Compound & Symmetry & System & Method & Remark & Result & lab value \\
\hline
WNi & Pmma & - & DFT (LDA) & - & density of states within about 0.2 eV of the Fermi energy 0.813 states/eV per atom; avg. Fermi velocity vF 3.552 10⁵ m/s & - \\
K2CoSe2 & Ibam & - & r2SCAN+rVV10 & - & specific heat capacity at constant volume cV (T = 298 K) 0.407 J/(g K) & - \\
YMg3Hf12C4N12 & Im-3m & - & r2SCAN, from the optical spectrum & - & Drude plasma frequency 4.87 eV & - \\
SrCoZnP & P4/nmm & - & hybrid DFT (HSE06) & - & density of states within about 0.4 eV of the Fermi energy 0.352 states/eV per atom; electron spin polarization in an energy window around EF 17.83 %; largest local magnetic moment (spin contribution) 0.750 μ_B & - \\
C3H10CaCl2N2O4 & P-1 & - & r2SCAN+rVV10 & - & C24 3.2 GPa; C25 -4.1 GPa; C26 -7.3 GPa; C34 10.2 GPa; C35 4.8 GPa; C36 0.6 GPa & - \\
In4Se3 & Pnnm & F_Se defect, site 4g at 0.34 0.42 0, in the growth that favours it most & r2SCAN+rVV10 with HSE06 band edges & - & energy of defect formation with the Fermi level at the gap centre 0.52 eV & - \\
C2H5NO & R3c & - & r2SCAN+rVV10 & - & effective mass of electrons in the (001) plane 2.0 m_0; electron m* (∥ c) 3.5 m_0 & - \\
CuSc2SbO6 & R3 & - & hybrid DFT (HSE06) & - & computed band gap 2.56 eV & - \\
Ni2Be3B & P63/mmc & - & DFT (r2SCAN) & - & compression modulus 205 GPa & - \\
Y3NbPt12 & P4/mmm & - & DFT (r2SCAN) & - & mean atomic volume 16.8 Å³ per atom & - \\
SrPtRuO6 & P312 & - & DFT (r2SCAN) & - & computed band gap 0.00 eV & - \\
In3Al3As2N3Sb & Cm & - & DFT (LDA) & - & density of states within about 0.4 eV of the Fermi energy 0.117 states/eV per atom & - \\
Ge3Se4 & R-3m & (0001) face & r2SCAN+rVV10 & - & E_vac − EF 5.22 eV & - \\
Lu2Pd2In & P4/mbm & - & DFT (r2SCAN) & - & interband contribution to ε2 at 0.5 eV 100; interband contribution to ε2 at 0.75 eV 61; interband contribution to ε2 at 1 eV 41; interband contribution to ε2 at 1.25 eV 25; interband contribution to ε2 at 1.5 eV 20; interband contribution to ε2 at 2 eV 12 & - \\
Hg(NO3)(OH) & P21/c & Vac_O defect, site 4e at 0.44 0.2 0.5, in equilibrium with the phases into which the crystal would decompose & r2SCAN+rVV10 with HSE06 band edges & further charges may be stable & defect formation energy at the valence band maximum (q = +2) -0.55 eV; defect formation energy at the valence band maximum (q = +1) -0.19 eV; defect formation energy at the valence band maximum (q = 0) 1.22 eV & - \\
CsNaPtBr6 & P312 & - & r2SCAN+rVV10 & - & effective mass of electrons in the (001) plane 6.0 m_0; electron m* (∥ c) 4.9 m_0 & - \\
Sc3RhCo2Ge3 & Amm2 & (010) face, 16.6 Å film & DFT (PBEsol) & - & computed band gap 0.00 eV & - \\
CdCl2-type NiCl2 & - & - & DFT (PBEsol) & - & spin magnetic moment μS on the nickel atom 1.43 μ_B & ordered moment = 2.11 μB (for Ni) \\
Ti4Mn3Ru & P4/mmm & - & DFT (r2SCAN) & - & optical reflectivity R at 450 nm 50 %; optical reflectivity R at 550 nm 50 %; optical reflectivity R at 633 nm 51 %; optical reflectivity R at 650 nm 51 % & - \\
usovite (Ba2CaMgAl2F14) & - & (001) face, terminated by a half layer of Ca over F, from the bulk band edges & hybrid DFT (HSE06) & - & surface electron affinity -0.55 eV & - \\
Sm3Si6N11 & P4bm & - & DFT (r2SCAN) & 4f levels left out & ferroelectric switching barrier (upper bound) 335 meV per atom; upper limit of the intrinsic coercive field 56.4 MV/cm; energy of the nonpolar reference structure relative to the polar phase 335 meV per atom & - \\
RbAg2HfBr8 & P-1 & - & r2SCAN+rVV10 & - & electric field gradient Vzz at Hf -4.26 ×10²¹ V/m²; EFG asymmetry parameter η at the Hf site 0.74; abs(CQ) for Hf 347 MHz; frequency of the uppermost Hf NQR line 70.0 MHz & - \\
ordered CuIn0.5Al0.5Te2 & I-4 & - & HSE06 + SOC & - & thermopower of the undoped material at 900 K assuming DOS-proportional scattering -388 μV/K & - \\
Ge(SO4)2 & C2/c & neutral Vac_S defect, S-rich & r2SCAN+rVV10 & - & formation energy before geometry optimization 12.87 eV; Δμ_tot 2 μ_B & - \\